Simulation summary

Q: What does PBEsol give for Au$_5$La in P4/mmm, tetragonal?
A: The single-crystal elastic constant C33 is 182.1 GPa, the single-crystal elastic constant C44 is 34.65 GPa, the direction-averaged Drude plasma frequency is 4.818 eV, the intraband plasma frequency ω$_p$ (E ∥ ab) is 4.715 eV, the bare c-axis plasma frequency ω$_p$,c is 5.017 eV and the ⟨ρλ⟩ (orientational average) is 15.79 10⁻¹⁶ Ω m².

Task: estimate the vdW-DF3-opt1 result for a neutral carbon vacancy (VC) (next to 4 Nb and 2 Ta) in TaNb$_2$TiC$_4$ in P4/mmm, tetragonal (32-atom cell, from the pure elements) (remark: doubtful: it includes the strain energy of another functional's geometry).
Answer: defect formation enthalpy ΔH$_f$ 0.39 eV

Q: What does r2SCAN give for GaCuHf in P$\bar{6}$m2, hexagonal?
A: The V/N is 16.1 Å³/atom.

Task: estimate the r2SCAN+rVV10 result for TaRb$_2$CsPo$_4$ in I$\bar{4}$2m, tetragonal.
Answer: average Bader volume per Cs atom 41.0 Å3, average Bader volume per Rb atom 31.8 Å3, average Bader volume per Ta atom 21.0 Å3 and average Bader volume per Po atom 59.7 Å3

Task: estimate the r2SCAN+U+rVV10 result for Mn$_3$Ni$_2$O$_8$ in Pmn2$_1$, orthorhombic.
Answer: density 5.31 g/cm³ and E$_{hull}$ (compound itself excluded from the hull) 43 meV/atom

Q: What does r2SCAN on a learned potential's paths give for Cu migration by the interstitial mechanism in CuBS2 in I-42d (charge: 1, path: the easiest that leads in all three directions)?
A: The activation energy for migration in all three dimensions is 0.10 eV.

Q: What does r2SCAN give for SrScP$_2$O$_8$ in C2/m, monoclinic?
A: The μ$_{0M}$ is 0.070 T.

Q: What does r2SCAN give for AlGa$_2$Pd$_5$Ca$_2$ in P4/mbm, tetragonal?
A: The occupation n_4d per Pd atom is 9.4, the centroid of the occupied Pd 4d PDOS (E$_F$ = 0) is -3.39 eV, the occupation n_4s per Ga atom is 1.2, the centroid of the occupied Ga 4s PDOS (E$_F$ = 0) is -7.20 eV, the occupation n_4p per Ga atom is 2.4 and the centroid of the occupied Ga 4p PDOS (E$_F$ = 0) is -3.24 eV.

Task: estimate the r2SCAN result for AuAgNa$_4$As$_2$ in C2/m, monoclinic.
Answer: average electron effective mass 0.25 m_e

Q: What does r2SCAN give for Al4P2AsSb in R3m?
A: The calculated minimum vertical band gap is 1.117 eV.

Q: What does r2SCAN give for Cu3PS4 in I-42m?
A: The V/N is 17.2 Å³/atom.
Experimentally, Cu3PS4 (Pmn21) has a volume of 17.52 Å³/atom (diffraction).

Task: estimate the r2SCAN result for TiLa$_6$Ge$_2$S$_{14}$ in P3, trigonal.
Answer: titanium electric field gradient (V$_{zz}$) 5.46 ×10²¹ V/m², EFG asymmetry (Ti) 0.00, unsigned quadrupole coupling constant (QCC) of Ti 32.6 MHz and highest ν$_{NQR}$(Ti) 6.98 MHz

Q: What does r2SCAN+rVV10 give for the 193Ir Mössbauer spectrum of Au$_2$IrBa$_8$ in C2/m, monoclinic?
A: The δ$_{IS}$ (Ir, rel. to Ir metal) is 3.18 mm/s.

Task: estimate the PBEsol+DMFT at 600 K with a fixed double counting result for Fe3Ni in Cmmm.
Answer: magnetic-ion character at the poorer band edge in DMFT, set to 0 if gapless or if a wide band determines the gap 0.00 % and site-averaged persistent magnetic moment μ_Fe in DMFT 1.97 μ_B

Q: What does HSE06 give for Cr$_3$Al$_2$CuS$_8$ in R3m, rhombohedral?
A: The calculated direct band gap is 2.14 eV.

Task: estimate the rev-vdW-DF2 result for Pt$_3$HfS$_8$ in P$\bar{3}$m1, trigonal.
Answer: formation energy from the elements -0.85 eV per atom

Q: What does r2SCAN+rVV10 give for FeNbMo2Se8 in Pmm2?
A: The total magnetic moment per atom is 0.08 Bohr magnetons per atom.

Task: estimate the HSE06 result for Ca$_2$BaNP in P4/mmm, tetragonal (at 1.5 GPa).
Answer: calculated E$_{gap}$ 0.48 eV

Task: estimate the r2SCAN+rVV10 result for MnSr$_2$SbSe$_5$ in Cmc2$_1$, orthorhombic (remark: metallic, and in good metals electrons carry most of the heat).
Answer: Pugh's ratio B/G 2.52, P-wave velocity V$_P$ 3.58 km/s, transverse acoustic velocity 1.82 km/s, average elastic wave velocity v$_m$ 2.04 km/s, θ$_{Debye}$ 204 K and κ$_{min}$ 0.45 W/(m·K)

Task: estimate the r2SCAN result for CuTmO$_2$ in P2/c, monoclinic.
Answer: G 51 GPa and tensile modulus 138 GPa

Q: What does r2SCAN give for SrCa2Ti2O7 in I4/mmm?
A: The conduction-band Fröhlich electron–phonon coupling constant is 2.60, the polaron binding energy for electrons is 200 meV, the electron polaron effective mass is 1.6 m_e, the Fröhlich polaron coupling constant for holes is 3.39, the polaron binding energy for holes is 269 meV and the h⁺ polaron eff. mass is 3.4 m_e.

Task: estimate the r2SCAN+D3(BJ) result for beta-cristobalite SiO2 in I-42d (+1.5% biaxial strain in the (110) plane).
Answer: ΔE vs. the undeformed cell 1.856 meV/atom and average in-plane stress (σ$_{xx}$ + σ$_{yy}$)/2 (tensile > 0) 1.362 GPa

Task: estimate the r2SCAN result for Ga$_5$Mn$_2$Ti in I4/mmm, tetragonal.
Answer: nearest-neighbour Mn–Ga distance 2.58 Å and nearest-neighbour Ti–Ga distance 2.74 Å

Task: estimate the EAM (force field) result for CoMo$_5$Ti$_2$ in Pmmm, orthorhombic (+3% uniaxial strain along [100]).
Answer: ΔE vs. the undeformed cell 9.712 meV/atom and uniaxial stress σ (positive in tension) 6.558 GPa

Task: estimate the r2SCAN result for BaZn2Al2 in I4/mmm.
Answer: avg. Bader charge (Ba) 1.18 e, avg. Bader charge (Zn) -1.02 e and avg. Bader charge (Al) 0.43 e

Q: What does WC give for Zr3NbAl2C2 in P3m1 (-1% biaxial strain in the (0001) plane)?
A: The V/N is 16.1 Å³/atom.

Task: estimate the r2SCAN result for RhRuVGe in I$\bar{4}$m2, tetragonal.
Answer: V/N 13.6 Å³/atom

Q: What does r2SCAN give for Zn$_4$Au$_3$AgLa$_2$ in P$\bar{4}$m2, tetragonal?
A: The interband imaginary permittivity ε″ at 3 eV is 7.3 and the interband imaginary permittivity ε″ at 5 eV is 7.9.

Task: estimate the r2SCAN+rVV10 with HSE06 band edges result for a monoclinic ScTaO$_4$(11$\bar{1}$)/monoclinic TaON(111) heterostructure.
Answer: ΔE$_v$ (ScTaO$_4$ relative to TaON) -1.32 eV and ΔE$_c$ (ScTaO$_4$ relative to TaON) 1.40 eV

Q: What does HSE06 give for CaSe in R3m?
A: The calculated direct band gap is 3.79 eV, the calculated E$_g$ (with SOC) is 2.99 eV and the calculated smallest same-k valence-to-conduction gap with SOC is 3.72 eV.
When CaSe (NaCl type, Fm-3m) is measured, the smallest direct gap is 4.9 eV (single crystal, 2 K, direct gap at X point) and the band gap is 3.85 eV (single crystal, 2 K, indirect, X conduction band to Γ valence band).

Q: What does r2SCAN with HSE06 band edges give for aluminum incorporated on the silicon sublattice (AlSi) in thortveitite-type Sc$_2$Si$_2$O$_7$ (in the growth that favours it most)?
A: The formation energy E$_f$ of the defect with charge +1 for a Fermi level at the top of the valence band is 1.89 eV, the formation energy E$_f$ of the defect with charge 0 for a Fermi level at the top of the valence band is 2.12 eV and the formation energy E$_f$ of the defect with charge -1 for a Fermi level at the top of the valence band is 3.40 eV.

Task: estimate the N12 result for MnCo4Ni in P2/m (on the lattice of MnCo4Pd).
Answer: density of states within about 0.2 eV of the Fermi energy 1.075 states/eV per atom, spin polarisation of the electronic states near the Fermi level -65.08 % and largest single-site spin moment (m$_{max}$) 3.267 μ_B